DFT results

SiB3 in Imma by r2SCAN+rVV10 => ΔHf -0.04 eV per atom
Ni2CuSi in Fm-3m by DFT-r2SCAN => ΔHf -0.33 eV per atom
Sc2Ru in I4/mmm, No. 139 by DFT-r2SCAN => ΔHf -0.51 eV per atom
Ca2NiZn in Amm2, No. 38 by DFT-r2SCAN => ΔHf -0.17 eV per atom
LaMnAlO4 in Pca2_1, No. 29 by r2SCAN+U => ΔHf -3.06 eV per atom
RhRu4Ni3 in P2/m, No. 10 by DFT-r2SCAN => ΔHf 0.17 eV per atom
L21 Ni2VGa by LAK => ΔHf -0.22 eV per atom
Na2USnCl8 in P2/m by r2SCAN+U => ΔHf -1.82 eV per atom
Cs2PbCl5Br in I4mm, No. 107 by PET-OMat-S+D3(BJ) (machine-learned potential) => ΔHf -1.61 eV per atom
skutterudite cobalt triarsenide in Im-3, No. 204 by vdW-DF2 => ΔHf -0.12 eV per atom
MgCu2-type HfMo2 by BLYP => ΔHf -0.17 eV per atom; vs lab value: formation enthalpy = -19.2 kJ/mol (powder, high-temperature direct synthesis calorimetry)
La2SiO4 in R-3m, No. 166 by DFT-r2SCAN => ΔHf -3.05 eV per atom
RbBaSrO6I in R3, No. 146 by MACE-MPA-0 (machine-learned potential) => ΔHf -1.81 eV per atom
Ca2Ag7Al3 in P2/m, No. 10 by DFT-r2SCAN => ΔHf -0.25 eV per atom
Tl7SbSe6 in R3, No. 146 by r2SCAN+rVV10 => ΔHf -0.35 eV per atom
InGa3P3Bi in R3m, No. 160 by r2SCAN+SOC => ΔHf -0.26 eV per atom
Pb5SnSe6 in P4/mmm by optPBE-vdW => ΔHf -0.58 eV per atom
Y2PtCu in P4/mmm by DFT-r2SCAN => ΔHf -0.79 eV per atom
AgAl in Pm-3m by DFT-PBEsol => ΔHf 0.00 eV per atom
Ta2Nb4Mo5W in Cm by DFT-r2SCAN => ΔHf -0.08 eV per atom
Zr3Pd4P4 in Immm, No. 71 by DFT-r2SCAN => ΔHf -1.00 eV per atom
C14 HfAl2 by HSE06, corrected for spin-orbit coupling => ΔHf -0.50 eV per atom
ScRh6Si4 in P-6m2, No. 187 by DFT-r2SCAN => ΔHf -1.00 eV per atom
SrAl2ZrO6 in R32, No. 155 by r2SCAN+rVV10 => ΔHf -3.37 eV per atom
Bi12TiO20 in I23, No. 197 by LAK => ΔHf -1.50 eV per atom
Ti4Ta2C3P3 in C2/c, No. 15 by DFT-r2SCAN => ΔHf -1.09 eV per atom
Hf5Mo4 in P-3m1 by DFT-r2SCAN => ΔHf -0.02 eV per atom
EuNb2O6 in Pnma, No. 62 by DFT-r2SCAN => ΔHf -3.13 eV per atom
LuVIr2SbAs in P-4m2, No. 115 by DFT-HSE06 => ΔHf -0.84 eV per atom
yttrium monotelluride (YTe) in P-6m2, No. 187 by r2SCAN+rVV10 => ΔHf -1.57 eV per atom
HfSn3O8 in Pmmm, No. 47 by rVV10 (remark: doubtful: it includes the strain energy of another functional's geometry) => ΔHf -2.30 eV per atom
Na3AsSe3 in R3c, No. 161 by SevenNet-l3i5 (machine-learned potential) => ΔHf -0.81 eV per atom